antifluorite Li2Te (Fm-3m, cubic)
functional: PET-OMat-S (machine-learned potential)
average volume per atom: 23.0 Å³/atom
experimental value: volume 22.93 Å³/atom (diffraction)